{"formula": "TiZrHfO6", "sg": "Imm2", "xc": "PBE", "computed lowest direct band-gap energy E_dir [eV]": 1.715}
{"formula": "IrHf2I2", "sg": "R-3m", "xc": "r2SCAN+rVV10", "density ρ [g/cm3]": 9.93, "energy relative to competing phases [meV atom⁻¹]": 96, "cohesive energy (E_coh) [eV atom⁻¹]": 5.65, "DOS(EF) [per eV per atom]": 0.53}
{"formula": "Ga2MnS4", "sg": "Pna21", "xc": "r2SCAN", "magnetization M [μ_B/atom]": 0.00}
{"formula": "VNbBaO6", "sg": "Pc", "xc": "r2SCAN", "magnetization M [μ_B/atom]": 0.00}
{"formula": "LaSr2I7", "sg": "P21/m", "xc": "HSE06", "computed smallest direct gap [eV]": 3.68}
{"formula": "Hf2BiKO6", "sg": "P4/mmm", "xc": "r2SCAN", "Hill-averaged shear modulus GH [GPa]": 93.56, "Hill-averaged Young's modulus [GPa]": 239.3, "second-order elastic constant C11 [GPa]": 330.3, "second-order elastic constant C12 [GPa]": 83.57, "second-order elastic constant C13 [GPa]": 105.0}
{"formula": "Na2As2SeS3", "sg": "P1", "xc": "an optimally tuned hybrid (PBE-based)", "tuned short-range Hartree–Fock exchange fraction [%]": 37.5, "spatial spread of the Wannier orbital on which the hybrid functional is tuned [Å²]": 2.21}
{"formula": "RbI7", "sg": "R3m", "case": "no spin", "xc": "r2SCAN", "formation energy [eV atom⁻¹]": -0.35}
{"formula": "ScCuO2", "sg": "R-3m", "xc": "HSE06", "formation energy [eV atom⁻¹]": -2.27}
{"formula": "zinc-blende GaAs", "sg": "F-43m", "xc": "PBEsol", "remark": "without LO-TO splitting", "highest Γ-point phonon frequency [cm-1]": 263, "observed": "highest zone-centre phonon = 269 cm⁻¹ (far-infrared ellipsometry)"}
{"formula": "CuPt-type In0.5Ga0.5P", "xc": "PBEsol", "formation energy [eV atom⁻¹]": -0.27}
{"formula": "ordered Ta0.5Nb0.5S4", "sg": "P422", "case": "+1.2% shear strain between [100] and [001]", "xc": "PET-MAD-S 1.6 (machine-learned potential)", "E_strain [meV atom⁻¹]": 0.394, "shearing stress [GPa]": 0.555}
{"formula": "hexagonal NiSrO3", "sg": "P63/mmc", "xc": "r2SCAN+U", "density ρ [g/cm3]": 5.44, "energy relative to competing phases [meV atom⁻¹]": 17}
{"formula": "Ta2BCl2", "sg": "P-3m1", "xc": "r2SCAN+rVV10", "spin polarization P of the electric current (P < 0 for minority spin) [%]": 0.0, "√⟨v_F²⟩ [10⁵ m/s]": 8.39, "minimum plasma energy ħω_p over all directions [eV]": 0.49, "ρλ product [10⁻¹⁶ Ω m²]": 22.8, "product of bulk resistivity and mean free path along the most favourable axis [10⁻¹⁶ Ω m²]": 15.3, "largest principal value of the plasma frequency tensor [eV]": 5.20}
{"formula": "ordered W0.5Mo0.5Se2", "sg": "Pmma", "case": "two-dimensional (2D) nanosheet, 4 layers", "xc": "PET-MAD-S 1.6+D3(BJ) (machine-learned potential)", "energy of cleavage [J m⁻²]": 0.48}
{"formula": "VTaB2", "sg": "Amm2", "xc": "PBE", "formation energy [eV atom⁻¹]": -0.81}
{"formula": "ordered Ge1.5Si1.5N4", "sg": "C2", "case": "O atom occupying a N lattice site (O_N) (site 1 of 4), 12.5% O", "xc": "PBE", "remark": "doubtful", "net magnetic moment of the simulation cell (spin only) [μB]": 0.396, "maximum site-projected spin moment [μB]": 0.091}
{"formula": "LuTaS2", "sg": "P-6m2", "xc": "r2SCAN+SOC", "formation energy [eV atom⁻¹]": -1.14}
{"formula": "anti-La2O3-type Mg3Sb2", "xc": "r2SCAN+rVV10", "density ρ [g/cm3]": 4.06, "cohesive energy (E_coh) [eV atom⁻¹]": 2.69, "observed": "density = 4.01 g/cm³ (α, calculated from X-ray cell)"}
{"formula": "Mg2PbHgSe4", "sg": "P3m1", "case": "1 + 1 superlattice", "xc": "PBE", "harmonic average of the effective mass of holes over crystal directions [mₑ]": 0.312}
{"formula": "LaCu2Sn2", "sg": "P4/nmm", "xc": "r2SCAN", "shear modulus of elasticity [GPa]": 26.6, "tensile modulus [GPa]": 72}
{"formula": "WMoC", "sg": "R3m", "xc": "r2SCAN", "Debye temperature derived from elastic moduli [K]": 467.1}
{"formula": "zinc-blende ZnS", "sg": "F-43m", "case": "-1% uniaxial strain along [111]", "xc": "PET-MAD-S 1.6 (machine-learned potential)", "volume [Å³/atom]": 19.5, "observed": "unstrained ZnS (F-43m): volume = 19.78 Å³/atom (diffraction)"}
{"formula": "NiLiF3", "sg": "R-3", "xc": "r2SCAN+U", "formation energy [eV atom⁻¹]": -2.64}
{"formula": "KCaLu(CN2)F4", "sg": "Pnma", "xc": "r2SCAN", "density ρ [g/cm3]": 3.65, "energy relative to competing phases [meV atom⁻¹]": 55, "cohesive energy (E_coh) [eV atom⁻¹]": 5.55}
{"formula": "Sn2SI2", "sg": "R-3m", "xc": "r2SCAN, averaged at 300 K", "average effective mass of holes [mₑ]": 0.25}
{"formula": "NiBiF6", "sg": "R-3", "xc": "r2SCAN+U", "density ρ [g/cm3]": 5.52, "energy relative to competing phases [meV atom⁻¹]": 34, "DOS(EF) [per eV per atom]": 0.18}
{"formula": "Sn4CoLi", "sg": "I4/mcm", "xc": "r2SCAN", "shear modulus of elasticity [GPa]": 47, "tensile modulus [GPa]": 113}
{"formula": "Li4Co3OF8", "sg": "Cm", "xc": "HSE06", "maximum site-projected spin moment [μB]": 2.664}
{"formula": "Tl3LaCu2Te4", "sg": "C2/m", "xc": "r2SCAN+rVV10", "formation energy [eV atom⁻¹]": -0.62}
{"formula": "AlCu2Ni", "sg": "P3m1", "xc": "MACE-MPA-0 (machine-learned potential)", "formation energy [eV atom⁻¹]": -0.11}
{"formula": "InMgCa", "sg": "Pnma", "xc": "r2SCAN", "total solar absorptance of a smooth, flat surface [%]": 38, "Q_LSP (−ε′/ε″) at 300 nm": 0.53, "reflectivity at 300 nm [%]": 47, "visible light transmission (VLT) at 10 nm film thickness [%]": 27}